Compound	Symmetry	Case	Method	Remark	Result	lab value
CaNi5As3	Cmcm, No. 63	-	r2SCAN meta-GGA	-	shortest Ni–As bond length 2.25 Å; shortest Ca–As bond length 3.07 Å	-
CaFeB	P4/nmm, No. 129	-	r²SCAN+rVV10	-	shortest Fe–B bond length 1.98 Å; shortest Ca–Fe bond length 2.98 Å	-
anorthite (CaAl2Si2O8)	P-1, No. 2	N substituting for O, 2i, frac. coords. 0.01 0.07 0.33, growth conditions minimizing the defect's E_form	r²SCAN with HSE06 band edges	-	ΔEf(q = +3) with the Fermi energy at the VBM -0.37 eV; ΔEf(q = +2) with the Fermi energy at the VBM 0.62 eV; ΔEf(q = 0) with the Fermi energy at the VBM 2.48 eV; ΔEf(q = -1) with the Fermi energy at the VBM 5.79 eV	-
Ba2CdUO6	Fm-3m, No. 225	-	HSE06 hybrid DFT	-	theoretical smallest valence-to-conduction band separation at the same k-point 3.66 eV; theoretical band gap including spin-orbit coupling 3.32 eV; theoretical minimum direct band gap with spin-orbit coupling 3.33 eV	-
NiGe(101) contact to InSe(0001) (P6_3/mmc)	-	-	r²SCAN+rVV10 with HSE06 band edges	this method failed a lab check: a barrier's change between two metals on one substrate	φBn 0.27 eV; φBp 0.85 eV	-
MgAuGa2	P6_3mc, No. 186	non-spin-polarized	r2SCAN meta-GGA	-	theoretical density 8.11 g/cc; energy of cohesion 2.88 eV per atom; density of states at the Fermi level 0.301 per eV per atom	-
Dy2Se2S	Pnma, No. 62	-	HSE06 hybrid DFT	4f levels left out	theoretical smallest valence-to-conduction band separation at the same k-point 1.18 eV; theoretical band gap including spin-orbit coupling 1.07 eV	-
Ba2ScO3Br	P4/nmm, No. 129	-	r²SCAN shifted to the HSE06 gap	-	n⊥c (λ = 589 nm) 1.96; refractive index along the c axis at 589 nm 1.99	-
Mg2CdZnTe4	Cm	-	TASK	-	theoretical energy gap 2.8 eV	-
Al4PAs2Sb	P-42m, No. 111	-	DFT (PBEsol)	-	c13 52.49 GPa; c33 104.1 GPa; c44 48.33 GPa; Poisson's ratio (Hill) 0.272; empirical Vickers hardness estimate 5.652 GPa; longitudinal acoustic velocity (polycrystalline average) 5.761 km/s	-
La3MnGa3Ge2	P-62m	(10-10) surface, 6.2 Å film	HSE06 hybrid DFT	not the ground state	total magnetic moment per atom 0.4 μB/atom	-
La3IrBr3	I4_132, No. 214	-	r²SCAN+rVV10	-	energy of cohesion 5.23 eV per atom; theoretical density 6.33 g/cc; SOC-corrected formation energy -1.694 eV per atom	-
Zr6PtSb2	P-62m, No. 189	-	r²SCAN+SOC	-	density of states within about 0.2 eV of the Fermi energy 0.627 states/eV per atom	-
TlCu6O8I	Fm-3m	-	r2SCAN meta-GGA	-	volume-specific absorption cross-section σ_abs/V of a small sphere in H₂O (400–700 nm) 20 μm²/μm³; volume-specific absorption cross-section σ_abs/V of a small sphere in H₂O (700–1350 nm) 6.1 μm²/μm³	-
LiCaMgSiN3	C2/m	-	r2SCAN meta-GGA	-	electron effective mass along the b axis 0.48 mₑ; electron effective mass at 38° from the normal to the ab plane 1.5 mₑ; electron effective mass along a direction 38° from [100] 6.0 mₑ	-
AlN	R-3	-	r2SCAN meta-GGA	-	V/N 12 A^3/atom	AlN (P63mc): volume = 10.43 Å³/atom (diffraction)
GaS2	P-1, No. 2	-	HSE06 hybrid DFT	-	theoretical smallest valence-to-conduction band separation at the same k-point 2.20 eV; theoretical band gap including spin-orbit coupling 2.16 eV	-
amorphous Si3N4	-	Cu on Si's site, mean over sites	HSE06 hybrid DFT	this method missed its lab check in oxides; a learned potential made the glass; only 1 of 6 sites gave a value	vertical transition level (-1 → 0) relative to the valence band maximum 0.39 eV; unrelaxed charge transition level, energy below E_CBM, -1 → 0 in the -1 geometry 3.75 eV	-
Co4Ni15OsPt20	I4/m, No. 87	-	DFT (PBEsol)	-	formation energy per atom -0.1 eV per atom	-
aluminum silicon oxynitride glass (Si/(Al+Si) = 0.25, N/(N+O) = 0.5)	-	-	r²SCAN+rVV10	a learned potential made the glass	phonon heat capacity Cv(100 K) in the harmonic approximation 0.197 J/g·K; phonon heat capacity Cv(150 K) in the harmonic approximation 0.365 J/g·K; phonon heat capacity Cv(200 K) in the harmonic approximation 0.519 J/g·K; phonon heat capacity Cv(250 K) in the harmonic approximation 0.648 J/g·K; phonon heat capacity Cv(300 K) in the harmonic approximation 0.753 J/g·K; phonon heat capacity Cv(400 K) in the harmonic approximation 0.903 J/g·K	-
Sc2Rh2TeS	P-4m2, No. 115	-	rev-vdW-DF2	doubtful: it includes the strain energy of another functional's geometry	formation energy referenced to the F-43m phases of ScRhTe and ScRhS 54.09 meV per atom	-
wurtzite GaAs	-	temperature: 300, bands: hse06, carriers: electrons, doping: 18	strained cells' levels (r²SCAN, without spin-orbit coupling)	-	electron deformation potential 8.3 eV	-
KZnSb	P-6m2	-	WC	-	theoretical energy gap 0.4 eV	-
Mn3AlC	Pm-3m, No. 221	j: 0.73, double counting: fixed, bands: r2scan, kelvin: 600	r²SCAN+DMFT at 600 K with J = 0.73 eV and a fixed double counting	-	smaller of the magnetic-ion shares of the valence and conduction band edge states in DMFT, taken as 0 when no gap exists or a wide band sets it 0.00 %	-